DFT results

WPt4 [I4/m]; LAK; volume per atom 16 A^3/atom
ordered Ga₀.₇₅Al₀.₁₂₅In₀.₁₂₅As₀.₈₇₅Sb₀.₁₂₅ [Cm, monoclinic], -1% uniaxial strain along [001]; r2SCAN; volume per atom 24 A^3/atom
InPdRuLi [F-43m, cubic]; r2SCAN; volume per atom 15 A^3/atom
TaSnGaS₅ [P-1, triclinic]; r²SCAN+rVV10; volume per atom 24 A^3/atom
InZnF₅ [C2/c, monoclinic]; r2SCAN; volume per atom 13 A^3/atom
BaY2Si2S8 [Cc]; r2SCAN; volume per atom 24 A^3/atom
Co₃V [P6₃/mmc, hexagonal], -1.5% biaxial strain in the (0001) plane; PET-OMat-S (machine-learned potential); volume per atom 11 A^3/atom; vs expt.: unstrained Co3V (P6/mmm): volume 11.21 Å³/atom (diffraction)
ordered Mg₀.₅Hg₀.₅S [R-3m, rhombohedral]; r2SCAN; volume per atom 24 A^3/atom
Cu₂YAs₂O₄Te₂ [C2/m, monoclinic]; r2SCAN; volume per atom 18 A^3/atom
CsNaMg2Sb2 [P-3m1]; SevenNet-l3i5 (machine-learned potential); volume per atom 33 A^3/atom
LaCoNiAs2 [I-4m2]; r2SCAN; volume per atom 18 A^3/atom
C₆H₄F₈N₂O₆ [P-1, triclinic], +1.6% biaxial strain in the (100) plane; r²SCAN+D3(BJ); volume per atom 11 A^3/atom; vs expt.: unstrained C6H4F8N2O6 (P-1): volume 11.69 Å³/atom (293 K, diffraction)
C₁₇H₁₄N₂O [P-1, triclinic]; r²SCAN+rVV10; volume per atom 10 A^3/atom
HfAg₃Y₃Te₈ [R-3m, rhombohedral]; r²SCAN+rVV10; volume per atom 30 A^3/atom
NbAuS₃ [Cmcm, orthorhombic]; r2SCAN; volume per atom 19 A^3/atom
Sr2VCl6 [P21/c]; r²SCAN+U+rVV10; volume per atom 25 A^3/atom